First-principles data

La2ZrCu [Cmmm] / DFT-r2SCAN / E_f: 0.0 eV atom⁻¹
CuCo3O5 [P3m1] / r2SCAN+U / E_f: -1.0 eV atom⁻¹
CoMo [Pmma, #51] / r2SCAN+rVV10 (remark: doubtful: it includes the strain energy of another functional's geometry) / E_f: 0.2 eV atom⁻¹
Co₂La₃Ge₃ [Cmcm, #63] / DFT-r2SCAN / E_f: -0.6 eV atom⁻¹
GaNiAu₂ [I4/mmm, #139] / SevenNet-l3i5 (machine-learned potential) (remark: doubtful: it relaxed to a cell whose proportions differ from the given one's by over 8%) / E_f: -0.1 eV atom⁻¹
U₃NaRb₃Se₈ [C2/m, #12] / r2SCAN+rVV10 / E_f: -1.6 eV atom⁻¹
YLi₂KI₆ [R3, #146] / r2SCAN+rVV10 / E_f: -1.5 eV atom⁻¹
Y3Fe5O12 [Ia-3d] / r2SCAN+U / E_f: -2.6 eV atom⁻¹ [experiment: formation enthalpy = -2.58 eV/atom (cubic garnet, powder, 298 K, oxide melt drop solution calorimetry)]
Ga₃AlPBiAs₂ [Pm, #6] / PET-MAD-S 1.6 (machine-learned potential) / E_f: -0.3 eV atom⁻¹
PtIrGe₂Si₂ [R3̄m, #166] / DFT-HSE06 (remark: doubtful: it includes the strain energy of another functional's geometry) / E_f: -0.4 eV atom⁻¹
Cr₃Ge [P6₃/mmc, #194] / RPA@r2SCAN / E_f: 0.0 eV atom⁻¹
NiPt14Sb [Cmmm] / DFT-r2SCAN / E_f: -0.1 eV atom⁻¹
FeTaSc₂ [P4mm, #99] / DFT-r2SCAN / E_f: 0.1 eV atom⁻¹
AuIn2Sn [I-4m2] / mBEEF (remark: doubtful: it includes the strain energy of another functional's geometry) / E_f: 0.0 eV atom⁻¹
Pd6Ag5Au [C2/m] / DFT-r2SCAN / E_f: -0.1 eV atom⁻¹
TlCr [Fd3̄m, #227] / DFT-r2SCAN / E_f: 0.5 eV atom⁻¹
W₂Ti₂C₃N [P6₃/mmc, #194] / DFT-r2SCAN / E_f: -0.8 eV atom⁻¹
Zn₂Sr₃P₄ [C2/m, #12] / LAK (remark: doubtful: it includes the strain energy of another functional's geometry) / E_f: -1.0 eV atom⁻¹
La₆Ge₃N₂ [I4/mmm, #139] / DFT-r2SCAN / E_f: -1.1 eV atom⁻¹
RuK₃Br₆ [P2₁/c, #14] / r2SCAN+rVV10 / E_f: -1.3 eV atom⁻¹
Ga₃AuPd₂Mg₃ [P6̄2m, #189] / AM05 / E_f: -0.5 eV atom⁻¹
MoWC [P2₁/c, #14] / DFT-r2SCAN / E_f: -0.1 eV atom⁻¹
TaCuO₃ [C2/m, #12] / MACE-MPA-0 (machine-learned potential) / E_f: -2.2 eV atom⁻¹
ZrTaNb [P3m1] / DFT-HSE06 (remark: doubtful: it includes the strain energy of another functional's geometry) / E_f: 0.1 eV atom⁻¹
ordered KAl₀.₅In₀.₅O₂ [P2/m, #10] / DFT-r2SCAN / E_f: -2.1 eV atom⁻¹
TaZrCrC₃ [Imm2, #44] / mBEEF (remark: doubtful: it includes the strain energy of another functional's geometry) / E_f: -0.4 eV atom⁻¹
BiLuSrBaO₆ [F4̄3m, #216] / OFR2 / E_f: -2.5 eV atom⁻¹
PtAuTiMg [F4̄3m, #216] / DFT (LDA) (remark: doubtful: it includes the strain energy of another functional's geometry) / E_f: -0.7 eV atom⁻¹
Nb₂TaCa₄LiO₁₂ [I4/mmm, #139] / MS1 (remark: doubtful: it includes the strain energy of another functional's geometry) / E_f: -2.9 eV atom⁻¹
brannerite-type magnesium metavanadate / r2SCAN+rVV10 / E_f: -2.7 eV atom⁻¹ [experiment: formation enthalpy = -2200.5 kJ/mol, or -2.5341 eV/atom (298 K)]
CrNa₂RbF₈ [P1̄, #2] / r2SCAN+U / E_f: -2.7 eV atom⁻¹
AuRb₂Br₅ [I4mm, #107] / r2SCAN+rVV10 / E_f: -1.1 eV atom⁻¹